Simulation summary

caesium tetrachloroferrate(III) (Pnma) by r2SCAN+U+rVV10 -> Curie–Weiss temperature -34 K
Rh1 Ru1 Zr2 (Amm2) by optPBE-vdW (remark: doubtful: the cell and its end members may not have kept one structure) -> ΔH<sub>mix</sub> relative to ZrRh (Cmcm) and ZrRu (Cmcm) -19.51 meV atom⁻¹
C<sub>28</sub>H<sub>16</sub>Cu<sub>2</sub>F<sub>8</sub>N<sub>2</sub>O<sub>10</sub> (P-1) by r2SCAN+rVV10 -> in-plane hole effective mass 17 mₑ, hole density-of-states effective mass 8.8 mₑ, effective DOS N<sub>v</sub> (T = 300 K) 6.6e+20 per cm³, splitting between the top valence band and the next same-spin band 0.05 eV, energy distance to the opposite-spin VBM 0.26 eV
BaTe2O6 (Cmcm) by r²SCAN -> isochoric specific heat capacity (298 K) 0.355 J/(g K)
TiTaPd (P4/nmm) by r²SCAN -> interband imaginary permittivity ε″ at 3 eV 17, interband imaginary permittivity ε″ at 5 eV 9.9
ZnTe (F-43m) by r2SCAN+rVV10 -> incompressibility 52 GPa [measured: bulk modulus = 51 GPa]
C<sub>2</sub>H<sub>6</sub>N<sub>2</sub>O<sub>2</sub> (P2<sub>1</sub>/c) by r2SCAN+rVV10 -> heat of formation -0.41 eV atom⁻¹
Ca1 Mo1 O3 (Pbcm) by constrained RPA (on r2SCAN's bands without spin) -> J<sub>H</sub> (cRPA, frontier d bands) 0.30 eV, ion-to-ion electron-transfer cost over the orbitals' spread due to hopping 0.80, U/W for the frontier d manifold in the constrained random-phase approximation 0.97, cRPA Hubbard U for the frontier d bands 3.1 eV
Hg1 Te3 Zn2 (Cc), V<sub>Te</sub>, Wyckoff 4a (0.14, 0.09, 0.39), at the chemical potential limit that most favors the defect by r2SCAN+rVV10 with HSE06 band edges -> formation energy ΔE<sub>f</sub> with the Fermi level at the center of the bandgap 1.77 eV
Be4Mo2CN4 (R3m) by HSE06 -> computed electronic band gap 1.43 eV
a-As<sub>41</sub>Ge<sub>28</sub>Te<sub>24</sub>Se<sub>7</sub> by r2SCAN+rVV10 (remark: a learned potential made the glass; this method failed its lab check; its conductivities tend to be low) -> Allen-Feldman thermal conductivity at 100 K 0.150 W/m·K, Allen-Feldman thermal conductivity at 150 K 0.159 W/m·K, Allen-Feldman thermal conductivity at 200 K 0.163 W/m·K, Allen-Feldman thermal conductivity at 250 K 0.165 W/m·K, Allen-Feldman thermal conductivity at 400 K 0.167 W/m·K, Allen-Feldman thermal conductivity at 500 K 0.167 W/m·K
VCo2Pt6 (C2/m) by r²SCAN -> shortest V–Pt bond length 2.61 Å, shortest Co–Pt bond length 2.65 Å, nearest-neighbour Pt–Pt distance 2.68 Å